Simulation summary

[r2SCAN+rVV10] ordered BaCd0.5Zn0.5SbF (P-4m2): E above hull = 15 meV atom⁻¹, cohesive energy = 3.88 eV/atom, theoretical density = 6.18 g/cm³, formation energy with SOC = -2.023 eV/atom
[r2SCAN] TiRh3 (Pm-3m): net magnetization = 0.0 μB per atom
[r2SCAN + spin-orbit coupling] BaPd(PO4)2 (C2/m), hole transport (remark: The undoped crystal's own electrons and holes change the coefficient by 10 μV/K or more up to 10¹⁸ per cm³ at 900 K, and the second set's often at heavier doping and lower temperature too. Those values hang on the gap, and on giving electrons and holes the same relaxation time. r2SCAN usually makes a gap too narrow. HSE06 gives these bands a gap of 2.62 eV): S at carrier concentration 1e+18 cm⁻³ and T = 300 K = 696 μV/K, S at carrier concentration 1e+19 cm⁻³ and T = 300 K = 498 μV/K, S at carrier concentration 1e+20 cm⁻³ and T = 300 K = 300 μV/K, S at carrier concentration 1e+21 cm⁻³ and T = 300 K = 105 μV/K
[r2SCAN] CuGaSnS4 (copper gallium tin sulfide) (I-4): Cu 3d PDOS per atom integrated over occupied states = 9.7, barycentre of the filled part of the Cu 3d band referenced to the valence band edge E_v = -1.30 eV, Ga 4s PDOS per atom integrated over occupied states = 1.0, barycentre of the filled part of the Ga 4s band referenced to the valence band edge E_v = -8.25 eV, Ga 4p PDOS per atom integrated over occupied states = 1.7, Sn 5s PDOS per atom integrated over occupied states = 1.2
[r2SCAN] TlCoMnSe3 (thallium cobalt manganese selenide) (P2_1/m): bare plasma frequency ω_pl = 0.39 eV, root-mean-square Fermi velocity = 1.18 ×10⁵ m/s, λ × ρ_0 = 433 ×10⁻¹⁶ Ω m², ħω_p,min = 0.19 eV, maximum Drude plasma frequency = 0.57 eV, figure of merit ρλ along the optimal transport axis = 225 ×10⁻¹⁶ Ω m²
[r2SCAN] MnPd6Au (P4/mmm): bulk modulus B = 169 GPa
[r2SCAN+rVV10] Ba2SeF2 (I4/mmm): isochoric specific heat capacity (298 K) = 0.301 J/g·K
[r2SCAN] intermetallic YCuAu4Zn2 (R-3m): CIELAB lightness L* = 87, redness (a*) = 6, colour coordinate b* = 5, CIE 1976 a,b chroma = 8
[r2SCAN] Y2Pt3P (yttrium platinum phosphide) (Fmmm): electric field gradient V_zz at P = -2.05 ×10²¹ V/m², P quadrupolar asymmetry parameter η_Q = 0.12
[r2SCAN+rVV10] Mn2CrSe6 (manganese chromium selenide) (C2/m): Mn 3d PDOS at E_F (states/eV/Mn atom) = 0.054, Cr 3d PDOS at E_F (states/eV/Cr atom) = 0.29, Se 4p PDOS at E_F (states/eV/Se atom) = 0.32
[r2SCAN] Na2GeO3 (Cmc21), at 600 K: κ_ph = 2.6 W/m-K, isotopically pure lattice thermal conductivity = 2.6 W/m-K, κ_L at 100 nm grain size = 2.2 W/m-K, lattice thermal diffusivity = 0.92 mm²/s, volumetric specific heat at constant volume = 2.80 MJ/(m³ K), heat-capacity-weighted phonon–phonon linewidth in per cent of frequency = 6.3
[PBEsol] intermetallic CrAu4 (I4/m) (remark: not the ground state): net magnetization = 0.7 μB per atom
[r2SCAN with HSE06 band edges] InAl7N8 (Cm), N on In's site, in equilibrium with the phases into which the crystal would decompose: ΔH_f (E_F = E_VBM + E_g/2) = 6.63 eV
[r2SCAN+U] Cu2Ta4O11 (C2221), (130) surface: surface energy σ = 1.2 J m-2
[r2SCAN] Ba3Gd2O7 (barium gadolinium oxide) (I4/mmm): O 2p PDOS per atom integrated over occupied states = 5.0, E_F-referenced center of mass of the occupied O 2p partial DOS = -1.69 eV
[r2SCAN] CrNb4S8 (chromium niobium sulfide) (P6_3/mmc): cell volume per atom = 18 Å³/atom
[RS-DDH] MgZn2O3 (I-4m2), +2% biaxial strain in the (001) plane, other dimensions held: calculated direct band gap = 3.608 eV [experiment: MgZn2O3 (alloy, P63mc): band gap = 3.99 eV (film, optical transmission)]
[r2SCAN+rVV10] technetium(III) bromide (Pmmn): largest magnetic moment from the spin density integrated over an atomic sphere = 1.01 μB, energy of the lowest competing magnetic order relative to the lowest altermagnetic order = -38 meV per magnetic atom
[r2SCAN] intermetallic TiCoCuIn (F-43m): interband ε_2 at 3 eV = 15, interband ε_2 at 5 eV = 11
[r2SCAN] Mg2ZrPt5 (I4/mmm): Zr 4d PDOS at E_F (states/eV/Zr atom) = 0.37, Pt 5d PDOS at E_F (states/eV/Pt atom) = 0.27
[derived from r2SCAN and from AFQMC on cohesion (with the RPA's size correction)] BC6N (R3m): cohesive energy density from auxiliary-field quantum Monte Carlo = 1.26 eV/Å³
[r2SCAN] Sc3Rh2Ag (P4/mmm): interband ε_2 at 0.5 eV = 65, interband ε_2 at 0.75 eV = 33, interband ε_2 at 1 eV = 28, interband ε_2 at 1.25 eV = 20, interband ε_2 at 1.5 eV = 13, interband ε_2 at 2 eV = 8.2
[r2SCAN] MgAu2Zn4 (P42/mnm): Au 5d PDOS at E_F (states/eV/Au atom) = 0.036, Zn 3d PDOS at E_F (states/eV/Zn atom) = 0.005
[MACE-MPA-0 (machine-learned potential)] Pd6Mg2B (Fm-3m) (remark: without LO-TO splitting): highest-frequency Γ mode without LO–TO splitting = 511 cm⁻¹
[PET-MAD-S 1.6 (machine-learned potential)] intermetallic Rh4NiIn5 (P4/mmm), aluminum dopant on an indium site (site 1 of 3), 1 of 20 replaced: substitutional energy = -0.9 eV
[r2SCAN + spin-orbit coupling] FeRuP4 (iron ruthenium phosphide) (P2/m) (remark: The undoped crystal's own electrons and holes change the coefficient by 10 μV/K or more up to 10¹⁹ per cm³ at 600 K and up to 10²⁰ at 900 K, and the second set's often at heavier doping and lower temperature too. Those values hang on the gap, and on giving electrons and holes the same relaxation time. r2SCAN usually makes a gap too narrow. HSE06 gives these bands a gap of 1.11 eV): intrinsic S at 300 K = 222 μV/K, intrinsic S at 600 K = 101 μV/K, intrinsic S at 900 K = 62 μV/K
[r2SCAN] CaAlTeO6 (P-31c): Ca 3d PDOS at E_F (states/eV/Ca atom) = 0.043, Al 3p PDOS at E_F (states/eV/Al atom) = 0.007, Te 5s PDOS at E_F (states/eV/Te atom) = 0.001, Te 5p PDOS at E_F (states/eV/Te atom) = 0.010, O 2p PDOS at E_F (states/eV/O atom) = 0.80
[r2SCAN+rVV10] C15H14F2N2Si (P-1): N 2p PDOS per atom integrated over occupied states = 3.1, barycentre of the filled part of the N 2p band referenced to the valence band edge E_v = -4.53 eV, H 1s PDOS per atom integrated over occupied states = 0.7, barycentre of the filled part of the H 1s band referenced to the valence band edge E_v = -5.41 eV, Si 3p PDOS per atom integrated over occupied states = 1.2, barycentre of the filled part of the Si 3p band referenced to the valence band edge E_v = -4.79 eV
[HSE06] NiPd(NH3)4(C2O4)2·4H2O (I222): maximum absolute local magnetic moment on Ni (atomic-sphere integration) = 1.73 μB
[r2SCAN] Sr3Mn4Ge4 (strontium manganese germanide) (I-43m): mean Bader charge on strontium atoms = 1.36 e, mean Bader charge on manganese atoms = 0.41 e, mean Bader charge on germanium atoms = -1.43 e
[phonons alone in r2SCAN, at 300 K] intermetallic NiCuAl2 (Fm-3m): electron λ_mfp (300 K, r2SCAN) = 22.2 nm
[r2SCAN] intermetallic Ca3LaAu4 (Im-3m): CIELAB lightness L* = 83, redness (a*) = 0.00, colour coordinate b* = 36, CIE 1976 a,b chroma = 36